Simulation summary

## Cu2HgPbS4 (I-42m), -1% biaxial strain in the (001) plane
HSE06 results
volume: 22.1 Å³ per atom

## MgZr2O5 (C2/m)
r²SCAN results
volume: 12.6 Å³ per atom

## AsS$_{7}$ (P1, #1)
r2SCAN+rVV10 results
volume: 26.5 Å³ per atom

## AlScGe$_{2}$O$_{7}$ (C2, #5)
MACE-MPA-0+D3(BJ) (machine-learned potential) results
volume: 11.5 Å³ per atom

## ZrRhPtIn (I$\bar{4}$m2, #119)
r²SCAN results
volume: 17.3 Å³ per atom

## rock-salt MgTe
PBEsol results
volume: 25.8 Å³ per atom
lab value: MgTe (P63mc): volume 33.00 Å³/atom (diffraction)

## NbP6O12 (R-3), +1.2% biaxial strain in the (0001) plane
rev-vdW-DF2 results
volume: 14.8 Å³ per atom

## Ba$_{2}$ScAuO$_{6}$ (Fm$\bar{3}$m, #225)
r²SCAN results
volume: 13.7 Å³ per atom

## MnAl$_{6}$Si$_{2}$ (P$\bar{6}$2m, #189)
r²SCAN results
volume: 15.4 Å³ per atom

## Y$_{8}$C$_{2}$Bi$_{3}$Sb (Amm2, #38)
MACE-MPA-0 (machine-learned potential) results
volume: 26.4 Å³ per atom

## NaAcMg$_{4}$Zn$_{12}$N$_{12}$ (R3, #146)
HSEsol results
volume: 11.6 Å³ per atom

## In$_{2}$BiSbS$_{6}$ (Pmn2$_{1}$, #31)
r²SCAN results
volume: 24.6 Å³ per atom

## V0.5Ti0.5O2 (C2/m), random alloy
r2SCAN+U results
volume: 11.7 Å³ per atom

## urea (CH4ON2) (P-421m)
r2SCAN+rVV10 results
volume: 8.7 Å³ per atom
lab value: volume 9.23 Å³/atom (81 K, diffraction)

## Y5Ga3 (C2/c)
r²SCAN results
volume: 26.2 Å³ per atom
lab value: Y5Ga3 (P4/ncc): volume 25.85 Å³/atom (diffraction)

## TaMoIrRh (Pmmm, #47)
PET-OMat-S (machine-learned potential) results
volume: 15.4 Å³ per atom

## TlRbLa2O4 (P-6m2, #187)
r²SCAN results
volume: 19.5 Å³ per atom

## TiNb3Al6Pt6 (Pmm2)
r²SCAN results
volume: 15.6 Å³ per atom

## Na$_{3}$PaO$_{4}$ (Cmmm, #65)
r²SCAN results
volume: 13.9 Å³ per atom

## manganese cordierite Mn$_{2}$Al$_{4}$Si$_{5}$O$_{18}$
r2SCAN+U results
volume: 13.8 Å³ per atom
lab value: volume 13.19 Å³/atom (diffraction)

## Cr$_{2}$Ir (C2/m, #12)
r²SCAN results
volume: 12.3 Å³ per atom

## HfZr$_{2}$Ti$_{2}$O$_{10}$ (R3m, #160)
SevenNet-0 (machine-learned potential) results
volume: 10.5 Å³ per atom

## Pt$_{2}$GeSi (Pmn2$_{1}$, #31)
PBEsol results
volume: 15.5 Å³ per atom

## TaMoC$_{2}$ (P$\bar{6}$m2, #187)
r²SCAN results
volume: 10.9 Å³ per atom